| Compound | Space group | Case | experiment | Theory | Remark | Top optical phonon [cm⁻¹] |
|---|---|---|---|---|---|---|
| tetragonal ordered Cd0.75Zn0.25Te | I-42m, #121 | - | - | r2SCAN+rVV10 | without LO-TO splitting | 175 |
| orthorhombic Rh5Pb3 | Cmmm, #65 | - | - | GGA-PBEsol | without LO-TO splitting | 204 |
| monoclinic BaSrMgB2O6 | Cm, #8 | - | - | GGA-PBEsol | without LO-TO splitting | 1237 |
| wurtzite CdTe | P63mc | +1% uniaxial strain along [0001] | unstrained CdTe (F-43m): highest zone-centre phonon = 141 cm⁻¹ (Raman scattering) | optB88-vdW | without LO-TO splitting | 138 |
| tetragonal LiSr2ReO6 | I4/m, #87 | - | - | r²SCAN | without LO-TO splitting | 836 |
| trigonal manganese thiophosphate (MnPS3) | P-31m, #162 | - | MnPS3 (C2/m): highest zone-centre phonon = 580 cm⁻¹ (at room temperature, by Raman spectroscopy, on a single crystal) | PBEsol+U | without LO-TO splitting | 561 |
| Mn2AlSi | I4/mmm | - | - | r²SCAN | without LO-TO splitting | 366 |
| rock-salt HfC | Fm-3m | +0.5% uniaxial strain along [110] | - | HSE | without LO-TO splitting | 426 |
| monoclinic Rb2H2Te | C2/c, #15 | - | - | r2SCAN+rVV10 | has imaginary modes; without LO-TO splitting | 4254 |
| trigonal Zr3S2Se4 | P-3m1, #164 | - | - | r2SCAN+rVV10 | without LO-TO splitting | 327 |
| monoclinic Ta2Mo2O11 | C2/m, #12 | - | - | r²SCAN | without LO-TO splitting | 1046 |
| rhombohedral ZnIn2TiO6 | R3, #146 | uniaxial strain ∥ [0001]: -3% | - | GGA-PBEsol | without LO-TO splitting | 666 |